Computed values

Within r2SCAN, ThAsNSe2 in P21/m is found to have a density ρ of 6.76 g cm⁻³ and an E_coh of 4.89 eV atom⁻¹.
Within PBE, SbOF in Ibam is found to have a density ρ of 5.92 g cm⁻³, a decomposition energy (negative if stable) of 121 meV atom⁻¹ and an E_coh of 3.98 eV atom⁻¹.
Tl3BO3 in P6_3/m was studied in r²SCAN+rVV10, where its magnetization M equals 0.00 μB per atom.
YNi2B2C in I4/mmm was studied in r2SCAN, where its density ρ equals 6.18 g cm⁻³, its decomposition energy (negative if stable) equals -29 meV atom⁻¹, its E_coh equals 6.13 eV atom⁻¹ and its density of states at the Fermi energy equals 0.55 per eV per atom.
Experiment gives unstrained CoSi2 (fluorite, Fm-3m) a resistivity of 15 μΩ cm (298 K, approximate). Within r2SCAN, fluorite-type CoSi2 in Fm-3m (-1% uniaxial strain along [001]) is found to have a ρ(300 K) of 8.9 μΩ cm.
Within PET-OMAD-S (machine-learned potential), LiLuO2 (lithium lutetium oxide) in I4_1/amd (remark: doubtful: it relaxed to a cell whose proportions differ from the given one's by over 8%; without LO-TO splitting) is found to have a top zone-centre optical mode of 460 cm⁻¹.
Within PBEsol+U+V (U and V by linear response), Ni2CrO5 in I41/amd (element: Ni) is found to have a maximum local magnetic moment (PBEsol+U+V) of 1.66 μB.
In experiments on Tl2O (anti-CdCl2 type, R-3m), the formation enthalpy is -179 kJ/mol. Tl2O (thallium oxide) in P-3m1 was studied in r2SCAN, where its heat of formation equals -0.66 eV atom⁻¹.
Within r2SCAN, LaSnSbO6 in P312 is found to have a density ρ of 6.13 g cm⁻³, a decomposition energy (negative if stable) of -8 meV atom⁻¹ and an E_coh of 5.33 eV atom⁻¹.
Within r²SCAN+D3(BJ), a two-dimensional crystal of 1T-TaS2 (5 monolayers) is found to have a cleavage energy of 0.49 J/m^2.
BaMgSn3 in Pnma was studied in r2SCAN, where its density ρ equals 5.48 g cm⁻³, its E_coh equals 3.13 eV atom⁻¹ and its density of states at the Fermi energy equals 0.291 per eV per atom.
Measurements on unstrained CaCd2P2 (P-3m1) find a band gap of 1.58 eV (powder, photoluminescence). CaCd2P2 in P-3m1 (+2.4% biaxial strain in the (0001) plane, other dimensions held) was studied in PBEsol, where its calculated smallest direct gap equals 0.730 eV.
Mo3Ni3Ge2P in P-62m was studied in the learned potential PET-OMATPES, at its own relaxed structure and not DFT's, where its MLIP-relaxed volume equals 12.94 Å³/atom, its MLIP formation energy (MLIP-relaxed structures) equals -0.306 eV atom⁻¹ and its MLIP energy above competing phases (MLIP-relaxed structures) equals 30 meV atom⁻¹.
Fe2VO2F4 in Cm was studied in a learned potential, which relaxed it where DFT didn't, where its MLIP-relaxed volume equals 11.06 Å³/atom, its formation energy from geometry optimization with a machine learning interatomic potential alone equals -2.379 eV atom⁻¹ and its E_hull (ML potential only, no DFT relaxation) equals 118 meV atom⁻¹.
Within r²SCAN+rVV10, NaTi2VSe4 (sodium titanium vanadium selenide) in P-3m1 is found to have a magnetization M of 0.00 μB per atom.
Sn3O4 (tin oxide) in Pnma was studied in r2SCAN, where its magnetization M equals 0.00 μB per atom.
Within r2SCAN, WNiP2 in P63/mmc is found to have a heat of formation of -0.51 eV atom⁻¹.
K3Na3H2Te2 in R-3m was studied in r²SCAN, averaged at 300 K, where its ⟨m_h*⟩ equals 1.52 mₑ.
SnNCl in Pmmn was studied in rev-vdW-DF2, where its density ρ equals 4.73 g cm⁻³ and its decomposition energy (negative if stable) equals 269 meV atom⁻¹.
Cs2PdI2Cl4 in I4/mmm was studied in r²SCAN+rVV10, where its magnetization M equals 0.00 μB per atom.
When LiCl (Fm-3m) is measured, the shear modulus is 19.23 GPa (rock salt, 295 K, Hill average of measured single-crystal constants, ultrasonic pulse), the Young's modulus is 47.97 GPa (NaCl structure, polycrystal, 298 K, Voigt-Reuss-Hill average of single-crystal constants, from single-crystal elastic constants), the C11 is 49.4 GPa (rock-salt, single crystal, 298 K), the C12 is 22.8 GPa (NaCl structure, single crystal, 298 K, adiabatic, ultrasonic), the C44 is 24.69 GPa (300 K) and the Poisson's ratio is 0.248 (rock salt, 295 K, Hill average of measured single-crystal constants, ultrasonic pulse). rocksalt LiCl was studied in PBEsol, where its G_H equals 23.95 GPa, its polycrystalline Young's modulus (Hill) equals 58.66 GPa, its C11 equals 64.56 GPa, its C12 equals 20.94 GPa, its C44 equals 25.50 GPa and its Poisson's ratio from the Hill-averaged bulk and shear moduli equals 0.225.
BaSr4CaO6 (barium strontium calcium oxide) in C2/m was studied in a calculation of effective masses (r²SCAN on HSE06's structure, without spin-orbit coupling), where its average hole effective mass (r2SCAN) equals 2.03 mₑ, its electron DOS mass equals 0.77 mₑ, its electron effective mass in the lightest direction equals 0.43 mₑ, its maximum directional electron effective mass equals 0.86 mₑ, its vertical energy gap from the conduction band edge to the next band up equals 1.73 eV and its hole density-of-states effective mass equals 3.93 mₑ.
Ho2CF2 in P-3m1 was studied in r2SCAN, where its elongation of the equilibrium morphology equals 1, its flatness of the Wulff polyhedron equals 2.81, its Wulff area fraction of the main facet family equals 56 %, its surface energy weighted by Wulff facet area fractions equals 0.64 J/m^2, its formation energy of a 5 nm nanoparticle equals -2.638 eV atom⁻¹ and its ECS sphericity equals 0.72.
Within PET-OMat-S+D3(BJ) (machine-learned potential), a two-dimensional crystal of Sb2Se3 in Pnma (2 monolayers) is found to have a cleavage energy of 0.53 J/m^2.
Within HSE06, Na2Pt3S4 (sodium platinum sulfide) in Fmmm is found to have a calculated E_g^dir of 1.66 eV.
Mg4BeSi10O25 in Ccc2 was studied in r2SCAN, where its density ρ equals 2.36 g cm⁻³, its decomposition energy (negative if stable) equals 42 meV atom⁻¹ and its E_coh equals 6.21 eV atom⁻¹.
Pb2NiMnO6 (lead nickel manganese oxide) in R3 was studied in r²SCAN+U, where its highest magnetic moment on any atom equals 2.68 μB, its net magnetization equals 0.49 T and its magnetic energy difference ΔE = E_other − E_FM (lowest-energy other order) equals 3 meV per magnetic atom.
As measured, KI (Fm-3m) has a density of 3.13 g/cm³ (theoretical density) and a cohesive energy of 124 kcal/mol. KI in P63/mmc was studied in r²SCAN+rVV10, where its density ρ equals 3.18 g cm⁻³, its decomposition energy (negative if stable) equals 38 meV atom⁻¹ and its E_coh equals 2.84 eV atom⁻¹.
LiNbO3-type ZnTiO3 in R3c was studied in r2SCAN, where its compression modulus equals 195 GPa.
Within HSE06, SrLu2Al2O7 in Ima2 is found to have a calculated band gap of 5.74 eV.
Within r²SCAN linear response, Ba2CrOsO6 (barium chromium osmium oxide) in Fm-3m (transition: Curie) is found to have a linear-response Curie–Weiss temperature Θ_CW of -848 K and a spin-wave bandwidth (linear response) of 162 meV.
Within PBEsol, AuGaAl intermetallic in F-43m is found to have a magnetization M of 0.00 μB per atom.